crystal & space group & system & experiment & functional & remark & result \\
\hline
Pd$_{3}$ScCa$_{2}$ & P4/mmm & - & - & DFT-r2SCAN & - & hull distance 9 meV/atom; cohesive energy E$_{c}$ 4.17 eV per atom; DOS(E$_{F}$) 0.52 per eV per atom; unrenormalized Sommerfeld coefficient γ$_{0}$ 7.32 mJ/(mol K²); crystallographic density D$_{x}$ 6.06 g/cm^3 \\
SnCu$_{4}$Mg$_{4}$Sb$_{3}$ & P$\bar{4}$3m & - & - & DFT-PBEsol & - & mean linear expansion coefficient α at room temperature 16.04 ppm/°C; heat-capacity-weighted average of the mode Grüneisen parameters at room temperature 1.747; isobaric heat capacity at room temperature 292.3 J/(mol K); entropy S at T = 298.15 K 407.8 J/(mol K) \\
MoTi$_{2}$ & I4/mmm & - & - & DFT-r2SCAN & - & hull distance 47 meV/atom; cohesive energy E$_{c}$ 5.04 eV per atom; DOS(E$_{F}$) 1.22 per eV per atom; unrenormalized Sommerfeld coefficient γ$_{0}$ 8.61 mJ/(mol K²); crystallographic density D$_{x}$ 6.42 g/cm^3 \\
Mg2Rh3Ga5 & C2/c & - & - & DFT-r2SCAN & - & hull distance 90 meV/atom; cohesive energy E$_{c}$ 3.91 eV per atom; DOS(E$_{F}$) 0.36 per eV per atom; unrenormalized Sommerfeld coefficient γ$_{0}$ 8.4 mJ/(mol K²); crystallographic density D$_{x}$ 7.43 g/cm^3 \\
K$_{2}$As$_{2}$P & Fmmm & - & - & r²SCAN+rVV10, harmonic & - & first phonon band gap edge ratio from r2SCAN (upper/lower, 1 when there is no gap) 1.16; zero-point energy (ZPE) calculated with r2SCAN 27.4 meV/atom; r2SCAN phonon entropy S$_{ph}$(298 K) 196.0 J/(mol K) \\
RuTe2 & Pa-3 & at 3 GPa & RuTe2 (Pa-3) at ambient pressure: heat capacity 72.42 J/(mol K) (powder, 298.15 K, adiabatic calorimetry), standard entropy 94.95 J/(mol K) (powder, 298.15 K, adiabatic calorimetry) & DFT-PBEsol & - & softest optical mode frequency at q = 0 (negative if unstable) 101.8 1/cm; mean linear expansion coefficient α at room temperature 6.158 ppm/°C; heat-capacity-weighted average of the mode Grüneisen parameters at room temperature 1.491; isobaric heat capacity at room temperature 71.04 J/(mol K); entropy S at T = 298.15 K 94.56 J/(mol K) \\
Au$_{2}$FeZr$_{6}$ & P$\bar{6}$2m & - & - & DFT-r2SCAN & - & hull distance 78 meV/atom; cohesive energy E$_{c}$ 5.35 eV per atom; DOS(E$_{F}$) 1.04 per eV per atom; unrenormalized Sommerfeld coefficient γ$_{0}$ 22.05 mJ/(mol K²); crystallographic density D$_{x}$ 9.09 g/cm^3; spin-orbit-corrected formation energy per atom -0.306 eV per atom \\
Ba$_{2}$Ge & Fm$\bar{3}$m & - & - & DFT-PBEsol & - & mean linear expansion coefficient α at room temperature 17.21 ppm/°C; heat-capacity-weighted average of the mode Grüneisen parameters at room temperature 1.169; isobaric heat capacity at room temperature 75.24 J/(mol K); entropy S at T = 298.15 K 155.73 J/(mol K) \\
Ag$_{2}$PdRhBa$_{6}$ & P2$_{1}$/c & - & - & DFT-r2SCAN & - & hull distance 29 meV/atom; cohesive energy E$_{c}$ 3.04 eV per atom; DOS(E$_{F}$) 0.73 per eV per atom; unrenormalized Sommerfeld coefficient γ$_{0}$ 17.3 mJ/(mol K²); crystallographic density D$_{x}$ 5.18 g/cm^3 \\
Ca2NiRhSb2 & Ibam & - & - & DFT-r2SCAN & - & hull distance 75 meV/atom; cohesive energy E$_{c}$ 4.00 eV per atom; DOS(E$_{F}$) 0.56 per eV per atom; unrenormalized Sommerfeld coefficient γ$_{0}$ 7.98 mJ/(mol K²); crystallographic density D$_{x}$ 5.98 g/cm^3; spin-orbit-corrected formation energy per atom -0.768 eV per atom \\
CoFeTiB metallic glass (atomic ratio Co:Fe:Ti:B = 55:25:10:10) & - & - & - & DFT-r2SCAN & a learned potential made the glass & vibrational entropy S$_{vib}$ at room temperature 3.32 k_B per atom; ZPVE 42.1 meV/atom \\
CoCrB metallic glass (atomic ratio Co:Cr:B = 55:22:23) & - & - & - & DFT-r2SCAN & a learned potential made the glass & vibrational entropy S$_{vib}$ at room temperature 2.90 k_B per atom; ZPVE 51.0 meV/atom \\
Fe$_{8}$Ge$_{2}$Si$_{9}$ & P4/mmm & - & - & r²SCAN+rVV10, harmonic, at constant volume & - & C$_{v}$ (r2SCAN, harmonic, T = 298 K) 395 J/(mol K) \\
EuCmO$_{4}$ & R$\bar{3}$m & - & - & DFT-r2SCAN & - & hull distance 28 meV/atom; cohesive energy E$_{c}$ 5.70 eV per atom; DOS(E$_{F}$) 0.67 per eV per atom; unrenormalized Sommerfeld coefficient γ$_{0}$ 1.90 ×10⁻⁴ k_B/K per atom; crystallographic density D$_{x}$ 9.72 g/cm^3; total moment μ$_{tot}$ 11 μB per formula unit \\
SrGeRuO$_{5}$ & C2/c & - & - & DFT-r2SCAN & - & vibrational entropy at 50 K 10.4 J/(mol K); vibrational entropy at 100 K 38.4 J/(mol K); vibrational entropy at 200 K 101.6 J/(mol K); vibrational entropy at 298 K 156.0 J/(mol K); vibrational entropy at 600 K 274.4 J/(mol K); vibrational entropy at 1000 K 371.2 J/(mol K) \\
Li$_{2}$PaWO$_{6}$ & P$\bar{1}$ & - & - & DFT-r2SCAN & - & vibrational entropy at 50 K 14 J/(mol K); vibrational entropy at 100 K 50 J/(mol K); vibrational entropy at 200 K 132 J/(mol K); vibrational entropy at 298 K 203 J/(mol K); vibrational entropy at 600 K 356 J/(mol K); vibrational entropy at 1000 K 479 J/(mol K) \\
Mo$_{3}$Ti$_{3}$Ge$_{2}$Si & P$\bar{6}$2m & - & - & DFT-r2SCAN & - & hull distance 25 meV/atom; cohesive energy E$_{c}$ 5.36 eV per atom; DOS(E$_{F}$) 0.77 per eV per atom; unrenormalized Sommerfeld coefficient γ$_{0}$ 16.47 mJ/(mol K²); crystallographic density D$_{x}$ 7.24 g/cm^3 \\
TiV & Pm-3m & double counting: fixed, bands: pbesol, kelvin: 600 & V0.5Ti0.5 (alloy, bcc, Im-3m): Sommerfeld coefficient 10.8 mJ/(mol K²) (normal state) & PBEsol+DMFT at 600 K with a fixed double counting, paramagnetic & - & charge gap of the paramagnetic DMFT solution 0.0 eV; mass renormalisation factor within DMFT 2.05; Sommerfeld constant per formula unit calculated within DMFT 26.1 mJ/(mol K²); largest long-time local moment (z component, paramagnetic DMFT) 1.42 μ_B; largest DMFT instantaneous on-site magnetic moment (z component) 2.34 μ_B \\
HfCo3Si2 & C2/m & - & - & DFT-r2SCAN & - & hull distance 39 meV/atom; cohesive energy E$_{c}$ 5.55 eV per atom; DOS(E$_{F}$) 0.41 per eV per atom; unrenormalized Sommerfeld coefficient γ$_{0}$ 5.76 mJ/(mol K²); crystallographic density D$_{x}$ 9.02 g/cm^3; spin-orbit-corrected formation energy per atom -0.567 eV per atom \\
Mo$_{2}$Ti$_{3}$Nb$_{4}$ & P$\bar{3}$m1 & with the lattice vectors of Nb$_{4}$W$_{3}$Mo$_{2}$ & - & PBEsol+DMFT & - & Sommerfeld parameter γ 39.267 mJ/(mol K²) \\
calcio-olivine (Ca$_{2}$SiO$_{4}$) & - & - & heat capacity 126.8 J/(mol K) (γ, 298 K) & DFT-r2SCAN & - & C$_{v}$(50 K) 13.3 J/(mol K); C$_{v}$(100 K) 47.6 J/(mol K); C$_{v}$(200 K) 97.3 J/(mol K); C$_{v}$(298 K) 125.3 J/(mol K); C$_{v}$(600 K) 157.5 J/(mol K); C$_{v}$(1000 K) 168.0 J/(mol K) \\
SnVGe & P3$_{1}$12 & - & - & PBEsol+DMFT & - & Sommerfeld parameter γ 10.902 mJ/(mol K²) \\
gamma-TaON & - & - & - & DFT-r2SCAN & - & C$_{v}$(50 K) 9.0 J/(mol K); C$_{v}$(100 K) 24.3 J/(mol K); C$_{v}$(200 K) 44.7 J/(mol K); C$_{v}$(298 K) 55.5 J/(mol K); C$_{v}$(600 K) 68.1 J/(mol K); C$_{v}$(1000 K) 72.3 J/(mol K) \\
Ga$_{2}$PdLa & Cmcm & - & - & PBEsol+DMFT & - & Sommerfeld parameter γ 6.036 mJ/(mol K²) \\
Ga$_{2}$VMoO$_{6}$ & C2/c & - & - & r²SCAN+U & - & C$_{v}$(50 K) 22 J/(mol K); C$_{v}$(100 K) 70 J/(mol K); C$_{v}$(200 K) 144 J/(mol K); C$_{v}$(298 K) 185 J/(mol K); C$_{v}$(600 K) 229 J/(mol K); C$_{v}$(1000 K) 242 J/(mol K) \\
TiHfSc & Cmcm & - & - & DFT-r2SCAN & - & hull distance 52 meV/atom; cohesive energy E$_{c}$ 4.98 eV per atom; DOS(E$_{F}$) 0.88 per eV per atom; unrenormalized Sommerfeld coefficient γ$_{0}$ 6.18 mJ/(mol K²); crystallographic density D$_{x}$ 7.09 g/cm^3; spin-orbit-corrected formation energy per atom 0.039 eV per atom \\
MoIr3Al2 & P4/mmm & - & - & PBEsol+DMFT & - & Sommerfeld parameter γ 3.582 mJ/(mol K²) \\
In$_{2}$AsSb & P3m1 & - & - & PET-OMAD-S (machine-learned potential) & - & softest optical mode frequency at q = 0 (negative if unstable) 35.07 1/cm; mean linear expansion coefficient α at room temperature 4.331 ppm/°C; α$_{⊥c}$(300 K) 9.588 ppm/°C; CTE ∥ c at room temperature -6.181 ppm/°C; heat-capacity-weighted average of the mode Grüneisen parameters at room temperature 0.464; isobaric heat capacity at room temperature 96.32 J/(mol K) \\
Sc5GaN6 & Pmmm & - & - & DFT-PBEsol & - & softest optical mode frequency at q = 0 (negative if unstable) 84.05 1/cm; mean linear expansion coefficient α at room temperature 9.608 ppm/°C; heat-capacity-weighted average of the mode Grüneisen parameters at room temperature 2.107; isobaric heat capacity at room temperature 234.2 J/(mol K); entropy S at T = 298.15 K 203.5 J/(mol K) \\
Al$_{23}$Ni$_{6}$Gd$_{4}$ & C2/m & - & - & DFT-r2SCAN & - & hull distance 1 meV/atom; cohesive energy E$_{c}$ 4.37 eV per atom; DOS(E$_{F}$) 0.25 per eV per atom; unrenormalized Sommerfeld coefficient γ$_{0}$ 19.5 mJ/(mol K²); crystallographic density D$_{x}$ 4.95 g/cm^3 \\
Cu$_{4}$Sr$_{3}$Sb$_{4}$ & Immm & - & - & DFT-r2SCAN & - & hull distance 67 meV/atom; cohesive energy E$_{c}$ 3.45 eV per atom; DOS(E$_{F}$) 0.14 per eV per atom; unrenormalized Sommerfeld coefficient γ$_{0}$ 3.7 mJ/(mol K²); crystallographic density D$_{x}$ 6.51 g/cm^3; spin-orbit-corrected formation energy per atom -0.617 eV per atom \\
Na$_{3}$BN$_{2}$ & P2$_{1}$/c & - & - & DFT-r2SCAN & - & C$_{v}$(50 K) 18.6 J/(mol K); C$_{v}$(100 K) 59.4 J/(mol K); C$_{v}$(200 K) 99.6 J/(mol K); C$_{v}$(298 K) 115.8 J/(mol K); C$_{v}$(600 K) 135.0 J/(mol K); C$_{v}$(1000 K) 143.4 J/(mol K) \\